| Crystal | Symmetry | observed | Method | Result |
|---|---|---|---|---|
| SnPaCl<sub>6</sub> | R-3 | - | r²SCAN+rVV10 | magnetisation 0.049 T |
| UCd<sub>2</sub>Na<sub>3</sub>O<sub>6</sub> | C2/m | - | r²SCAN+U | magnetisation 0.073 T |
| Ag<sub>3</sub>As<sub>2</sub>O<sub>8</sub> | P2<sub>1</sub>/c | - | r2SCAN | magnetisation 0.066 T |
| PtKCl<sub>6</sub> | C2/c | - | r²SCAN+rVV10 | magnetisation 0.051 T; spin polarisation at Fermi level -43 % |
| NiSrSb | P6<sub>3</sub>/mmc | - | r²SCAN+rVV10 | magnetisation 0.043 T; spin polarisation at Fermi level -57 % |
| Cu<sub>2</sub>Pt<sub>6</sub>Fe | P4<sub>2</sub>/mnm | - | r2SCAN | magnetisation 0.43 T; spin polarisation at Fermi level -15 % |
| cubic double perovskite barium magnesium rhenium oxide | - | saturation moment per atom 0.0307 μB (2 K, magnetometry at 7 T along the easy [110] axis) | r2SCAN | magnetisation 0.088 T; spin polarisation at Fermi level 100 % |
| Ag<sub>2</sub>Pt<sub>3</sub>Ni | P-3m1 | - | r2SCAN | magnetisation 0.20 T; spin polarisation at Fermi level -33 % |
| Mn<sub>3</sub>O<sub>4</sub> (manganomanganic oxide) | I4<sub>1</sub>/amd | saturation magnetisation 0.274 T (body-centred tetragonal, 0 K) | r²SCAN+U | magnetisation 0.00 T; lead of parallel spins over the best other order -44 meV per magnetic atom |
| Ga<sub>2</sub>InBa<sub>3</sub>O<sub>8</sub> | C2/m | - | r2SCAN | magnetisation 0.053 T |
| PdMn<sub>5</sub>S<sub>8</sub> | F-43m | - | r2SCAN | magnetisation 0.41 T; spin polarisation at Fermi level 91 % |
| Np<sub>3</sub>CeO<sub>8</sub> | Cmmm | - | r2SCAN | magnetisation 0.66 T |